First-principles data

C₁₆H₁₂Cl₄N₂ (No. 14) by r²SCAN+rVV10 -> splitting of the top two valence bands 0.00 eV
2H-AgGaO₂, positive charge carriers (holes) by HSE06 with spin–orbit coupling -> thermopower at 900 K for a doping level of 1e+18 cm⁻³ 851 μV/K, thermopower at 900 K for a doping level of 1e+19 cm⁻³ 652 μV/K, thermopower at 900 K for a doping level of 1e+20 cm⁻³ 454 μV/K, thermopower at 900 K for a doping level of 1e+21 cm⁻³ 255 μV/K
Cd₃Zn₄Te₇ (No. 8) by LDA -> directionally averaged hole effective mass (harmonic mean) 0.141 m_e
Ag₂MnGaS₄ (No. 82) by HSE06 -> computed band-gap energy 0.00 eV
ZrRu₂Sn (No. 225), -1% (001) biaxial strain by HSE06 -> volume per atom 16.2 Å³/atom
BaTe₂F₁₀(100) surface (No. 15), terminated by F over F and Te by r²SCAN+rVV10 -> cleavage energy 28.3 meV Å⁻², scalar surface stress ½ Tr f (positive if tensile) 0.1 N/m
Pd₇AuAs₂ (No. 139) by r²SCAN -> average interband dielectric loss factor ε″ over the 800–2500 nm band 34
La₂In₃Sn (No. 25) by r²SCAN -> spectral reflectance R(λ) at 450 nm 47 %, spectral reflectance R(λ) at 550 nm 46 %, spectral reflectance R(λ) at 633 nm 50 %, spectral reflectance R(λ) at 650 nm 52 %
BaYAgSe₃ (No. 63), substitutional K on the Ba site, in the growth limit that most favours this defect by r²SCAN+rVV10 with HSE06 band edges -> defect formation energy of the 0 charge state for E_F at the valence band edge 0.69 eV, defect formation energy of the -1 charge state for E_F at the valence band edge 0.72 eV
BaMnAsF (No. 129) by r²SCAN -> per-axis rms displacement of Ba atoms from equilibrium at 298 K 0.094 Å, per-axis rms displacement of Mn atoms from equilibrium at 298 K 0.094 Å, per-axis rms displacement of As atoms from equilibrium at 298 K 0.090 Å, per-axis rms displacement of F atoms from equilibrium at 298 K 0.109 Å
Ca₂BrCl₃ (No. 12) by r²SCAN+rVV10 -> in-plane conduction-band effective mass 0.85 m_e, density of states effective mass for electrons 1.7 m_e, effective density of states in the conduction band at 300 K 5.7e+19 cm⁻³, energy offset of the second conduction band from the first 0.29 eV, hole eff. mass 2.4 m_e, in-plane m_h* 3.4 m_e
Ca₂Rh₂GaSn₃ (No. 8) by r²SCAN -> perceptual lightness L* 73, a* 0.00, CIELAB b* (+ yellow, − blue) 3, chroma in the CIE L*a*b* colour space 3
AgCu₃Ga₂ (No. 156) by r²SCAN -> density of states within about 0.2 eV of the Fermi energy 0.283 states/eV per atom, unscreened plasma energy averaged over polarisation directions 8.281 eV, in-plane Drude plasma frequency 8.477 eV, unscreened plasma frequency along c 7.875 eV, mean ρ_0 × λ over crystal directions 8.161 10⁻¹⁶ Ω m², in-plane ρλ product 7.477 10⁻¹⁶ Ω m²
Cr3Si on BP(001) by r²SCAN with HSE06 band edges (remark: this method failed a lab check: a barrier's change between two contacts on one III–V crystal; this method failed a lab check: a barrier's change between two nitrides or other such compounds on Si or Ge) -> n-SBH 1.02 eV, p-SBH 0.93 eV
Pr₂Pt₃(130) surface (No. 64) by r²SCAN -> electron work function 3.09 eV
Bi₄MnS₇ (No. 164) by r²SCAN+rVV10 -> volume per atom 24.6 Å³/atom; vs experiment: Bi4MnS7 (C2/m): volume = 24.44 Å³/atom (293 K, diffraction)
SnGe₂Te₂Se (No. 36) by r²SCAN+rVV10 -> electric field gradient (EFG) V_zz at tin nuclei -11.5 ×10²¹ V/m², quadrupole asymmetry parameter for tin 0.90, electric field gradient (EFG) V_zz at germanium nuclei -5.31 ×10²¹ V/m², quadrupole asymmetry parameter for germanium 0.53, abs(C_Q) for Ge 25.2 MHz, max. NQR freq. (Ge) 4.10 MHz
Al₃BC₃ (No. 185), B-site vacancy, 4b site (1/3, 2/3, 0.26) by r²SCAN with HSE06 band edges (remark: further charges may be stable) -> ZPL position for hole capture by a center of charge -1 1.34 eV, d_FC (hole capture, initial charge state -1) 0.54 eV, ⟨ħω⟩ (h⁺ capture, initial q = -1) 66 meV, lower bound on the HR factor for hole capture at charge -1 8.2, ΔE_b (classical, nonradiative hole capture, q = -1) 0.29 eV, peak photon energy emitted if hole capture by the -1 charge state is radiative 0.80 eV
CsRbAuF₆ (No. 8), +1% (010) biaxial strain by HSE06 (remark: doubtful: the average over energy may be far from the value at the Fermi level itself, and can even change the other way) -> density of states within about 0.2 eV of the Fermi energy 0.578 states/eV per atom
CaAgBi (No. 186), positive charge carriers (holes) by HSE06 with spin–orbit coupling -> thermopower at 600 K for a doping level of 1e+18 cm⁻³ -60 μV/K, thermopower at 600 K for a doping level of 1e+19 cm⁻³ -54 μV/K, thermopower at 600 K for a doping level of 1e+20 cm⁻³ 17 μV/K
Fe₂Al₃ (No. 139) by r²SCAN -> fractional change in magnetic moment per fractional change in volume 4.22, hydrostatic bulk modulus 123 GPa
SrPdSi₃ (No. 107) by r²SCAN -> avg. Bader vol. (Sr) 17.3 Å3, avg. Bader vol. (Pd) 21.8 Å3, avg. Bader vol. (Si) 18.0 Å3
chalcopyrite InGaSb₂ by r²SCAN -> volume per atom 31.8 Å³/atom
Ra₂MnUO₆ (No. 225) by r²SCAN+U -> density of states effective mass for electrons 22 m_e, effective density of states in the conduction band at 300 K 2.7e+21 cm⁻³, gap to the next-higher conduction band in the same spin channel 0.72 eV, ΔE from CBM to opposite-spin CBM 0.18 eV, hole eff. mass 2.4 m_e, hole density-of-states effective mass 9.1 m_e
Ti6NiSn2 (P-62m) by r²SCAN -> Sn 5p orbital occupancy per atom 3.2, centroid of the occupied Sn 5p PDOS (E_F = 0) -2.99 eV
inverse trirutile Cr₂WO₆ (No. 136) by r²SCAN+U -> electric field gradient (EFG) V_zz at chromium nuclei -0.139 ×10²¹ V/m², quadrupole asymmetry parameter for chromium 0.18, abs(C_Q) for Cr 0.504 MHz, max. NQR freq. (Cr) 0.253 MHz, electric field gradient (EFG) V_zz at tungsten nuclei -10.0 ×10²¹ V/m², quadrupole asymmetry parameter for tungsten 0.66
Ba₂U₂O₇ (No. 74) by r²SCAN+U -> volume per atom 17.4 Å³/atom
LaIr5 (P6/mmm) by r²SCAN -> ε_2 at 0.5 eV excluding the intraband (Drude) term 152, ε_2 at 0.75 eV excluding the intraband (Drude) term 84, ε_2 at 1 eV excluding the intraband (Drude) term 53, ε_2 at 1.25 eV excluding the intraband (Drude) term 45, ε_2 at 1.5 eV excluding the intraband (Drude) term 35, ε_2 at 2 eV excluding the intraband (Drude) term 20
β-Mg₂Si by r²SCAN shifted to the HSE06 gap -> refractive index n (λ → ∞) 3.63, high-frequency dielectric constant 13.2, n(589 nm) 4.72, direct absorption onset at α = 1 μm⁻¹ 2.54 eV, computed energy difference ΔE (absorption onset minus band gap) 1.98 eV, direct absorption onset at α = 10 μm⁻¹ 2.57 eV; vs experiment: refractive index = 3.65, electronic permittivity = 13.3 (300 K, quoted from Madelung's handbook)
ZrAs2 (Pnma) by r²SCAN with spin–orbit coupling (remark: The undoped crystal's own electrons and holes change the coefficient by 10 μV/K or more up to 10²⁰ per cm³ at 300 K, up to 10²¹ at 600 K and up to 10²¹ at 900 K, and the second set's often at heavier doping and lower temperature too. Those values, of which some even have their sign reversed, hang on the overlap, and on giving electrons and holes the same relaxation time. r2SCAN can close a real gap. HSE06 gives these bands no gap) -> intrinsic carrier concentration at 300 K 3.2e+20 cm⁻³, intrinsic carrier concentration at 600 K 3.8e+20 cm⁻³, intrinsic carrier concentration at 900 K 4.7e+20 cm⁻³
YScO₃ (No. 185), interstitial Sc, in the growth limit that most favours this defect by r²SCAN with HSE06 band edges -> defect formation energy of the +3 charge state for E_F at the valence band edge -8.52 eV
FeNiPt₂ (No. 123) by r²SCAN with spin–orbit coupling -> μ_orb of Ni (spins ∥ c) 0.067 μ_B